AgZnAlF6 (P-31c)
functional: DFT (r2SCAN)
static relative permittivity: 5.9

ZnRh2O4 (Fd-3m), V on Rh's site
functional: r²SCAN with HSE06 band edges
(2+/+) CTL above the VBM: 0.37 eV
(2+/+) CTL below the CBM: 2.54 eV
(+/0) CTL above the VBM: 1.29 eV
(+/0) CTL below the CBM: 1.61 eV
(0/−) CTL above the VBM: 2.72 eV

SrGe2B2O8 (Pnma)
functional: DFT (r2SCAN)
mean Bader charge on strontium atoms: 1.70 e
mean Bader charge on germanium atoms: 2.52 e
mean Bader charge on boron atoms: 2.45 e
mean Bader charge on oxygen atoms: -1.45 e

AgMg$_3$O$_4$(100) slab (#221)
functional: RPBE
adsorption energy of intact H$_2$O (RPBE): -0.43 eV

film of R-3m LiPb (01-12) on F-43m ScNiSb (110)
functional: r²SCAN+rVV10 with HSE06 band edges
remark: this method failed a lab check: a barrier's change between two metals on one substrate
Φ$_{Bn}$: 0.29 eV
Φ$_{Bp}$: 0.07 eV

Ca$_3$Pt$_2$Ga$_2$ (#57)
functional: DFT (r2SCAN)
elastic tensor component C$_{44}$: 40.2 GPa
elastic tensor component C$_{55}$: 42.9 GPa
elastic tensor component C$_{66}$: 25.7 GPa

PtNi$_2$Pb (#119), constrained to the PtNi$_2$Ga lattice
functional: PBEsol+DMFT
largest persistent d-electron local moment in the paramagnet: 0.108 μ_B
maximum equal-time d-shell moment: 0.945 μ_B
ratio of the quasiparticle effective mass to the band mass: 1.378

ordered MnGa$_{0.5}$Al$_{0.5}$ (#123)
functional: DFT (r2SCAN)
average volume per atom: 14.0 Å³ per atom

NpBr$_4$Cl$_2$ (#2)
functional: r²SCAN+rVV10
E(VB) − E(VB−1) in the spin channel of the valence-band maximum: 0.05 eV

Pt2GeSi (Pmc21), neutral Si vacancy (site 1 of 2), 32-atom cell, from the pure elements
functional: hybrid DFT (HSE06)
remark: doubtful: it includes the strain energy of another functional's geometry
ΔE$_f$: 1.25 eV

BaCuAsS4 (I-4)
functional: hybrid DFT (HSE06)
theoretical bandgap energy: 2.07 eV

ZnInGaTeS$_3$ (#1)
functional: r²SCAN+rVV10
E_above_hull: 49 meV atom⁻¹
cohesive energy E$_c$: 3.46 eV per atom
ρ$_{calc}$: 4.54 g/cm³
formation energy E$_f$ calculated with spin–orbit coupling (SOC): -0.727 eV per atom

Li$_4$UO$_5$ (#87), V$_\text{O}$, Wyck. 8h, x/a = 0.09, y/b = 0.71, z/c = 0
functional: r²SCAN with HSE06 band edges
(2+/+) CTL above the VBM: 2.10 eV
(2+/+) CTL below the CBM: 1.93 eV

orthorhombic antimony(III) selenide
functional: PBE0
average volume per atom: 29.5 Å³ per atom
measured: volume 27.09 Å³/atom (diffraction)

ZnFeO(PO$_4$) (#9)
functional: r²SCAN+U
E_above_hull: 38 meV atom⁻¹
ρ$_{calc}$: 4.17 g/cm³

ScZrGa$_3$ (#63)
functional: DFT (r2SCAN)
V$_{zz}$(Sc): -1.59 ×10²¹ V/m²
EFG asymmetry (Sc): 0.35
absolute value of the nuclear quadrupole coupling constant of scandium: 8.44 MHz
highest pure quadrupole resonance frequency of scandium: 1.79 MHz
V$_{zz}$(Zr): -5.20 ×10²¹ V/m²
EFG asymmetry (Zr): 0.38

Fm-3m DyH$_2$ (111) grown on P6$_3$mc PbI$_2$ (0001) [4H polytype]
functional: r²SCAN+rVV10
remark: this method failed a lab check: work of separation
work of separation: 0.262 J m⁻²

pyrochlore calcium pyroantimonate
functional: DFT (r2SCAN)
Ca root mean square displacement (1D RMSD) at 298 K: 0.078 Å
Sb root mean square displacement (1D RMSD) at 298 K: 0.049 Å
O root mean square displacement (1D RMSD) at 298 K: 0.074 Å

ordered HfTa$_{0.5}$Nb$_{1.5}$N$_3$ (#155)
functional: DFT-PBEsol
min. optical phonon freq. at Γ (imag. as negative): 139.4 cm-1

LaScGe (#139)
functional: DFT (r2SCAN)
saturation magnetization: 0.15 T
electron spin polarisation at ε$_F$: 61 %

Ba$_2$SrCaAu (#123)
functional: DFT (r2SCAN)
electronic DOS in a window of about ±0.2 eV centered on the Fermi energy: 0.847 states/eV per atom
intraband plasma frequency ω$_p$ (isotropic average): 2.401 eV
ab-plane unscreened plasma frequency: 2.446 eV
intraband plasma frequency ω$_p$ (E ∥ c): 2.306 eV
mean ρ$_0$ × λ over crystal directions: 35.91 10⁻¹⁶ Ω m²
ρλ perpendicular to the c-axis: 35.60 10⁻¹⁶ Ω m²

RbH$_2$SeI (#51)
functional: r²SCAN+rVV10
average volume per atom: 31.2 Å³ per atom

BaSrInSbO$_6$ (#216)
functional: DFT (r2SCAN)
rate of change of the band gap with pressure: 79.7 meV/GPa
theoretical band-gap deformation potential dE_g/d ln V: -12.2 eV
theoretical hydrostatic deformation potential of the lowest direct gap (dE/d ln V): -12.2 eV
bulk modulus (K): 153 GPa

NdPS$_4$ (#142)
functional: DFT (r2SCAN)
modulus of rigidity: 21.2 GPa
modulus of elasticity: 54.0 GPa
negative ratio of transverse to axial strain: 0.28
ρ$_{calc}$: 3.45 g/cm³
bulk modulus (K): 39.8 GPa
universal anisotropic index: 0.17

LaB3O6 (P63), (41-50) surface
functional: DFT (r2SCAN)
surface energy σ: 0.61 J m⁻²

Chevrel-phase Mo$_3$Te$_4$, +1.6% equibiaxial strain in (11-20), other strain components zero
functional: hybrid DFT (HSE06)
theoretical bandgap energy: 0.00 eV
measured: unstrained Mo3Te4 (hR15, R-3): band gap 0 eV (a metal, no gap)

BaBi$_2$F$_8$ (#12), conduction-band electrons
functional: HSE06 + SOC
Seebeck coefficient α for a doping density of 1e+18/cm³ at 600 K: -766 μV K⁻¹
Seebeck coefficient α for a doping density of 1e+19/cm³ at 600 K: -567 μV K⁻¹
Seebeck coefficient α for a doping density of 1e+20/cm³ at 600 K: -369 μV K⁻¹
Seebeck coefficient α for a doping density of 1e+21/cm³ at 600 K: -171 μV K⁻¹

Sr3CoTaO7 (Aea2)
functional: r²SCAN+U
Co 3d orbital occupancy per atom: 6.8
occupied Co 3d band center relative to the valence band maximum: -4.80 eV
Ta 5d orbital occupancy per atom: 2.4
occupied Ta 5d band center relative to the valence band maximum: -5.20 eV
O 2p orbital occupancy per atom: 5.1
occupied O 2p band center relative to the valence band maximum: -3.06 eV

BaSr$_2$Cd$_4$ (#71)
functional: DFT (r2SCAN)
optical reflectivity R at 450 nm: 52 %
optical reflectivity R at 550 nm: 64 %
optical reflectivity R at 633 nm: 68 %
optical reflectivity R at 650 nm: 69 %

Ni3Ag (Pm-3m)
functional: DFT-PBEsol
bulk modulus B: 189 GPa

CaRu2Al3 (P4/mmm)
functional: OFR2
average volume per atom: 16.2 Å³ per atom

CuPt-ordered In$_{0.5}$Ga$_{0.5}$As (#160), temperature: 300 K
functional: r²SCAN+rVV10
frequency ω at which the normalized cumulative κ$_L$ reaches 50%: 45 cm-1
frequency ω at which the normalized cumulative κ$_L$ reaches 90%: 101 cm-1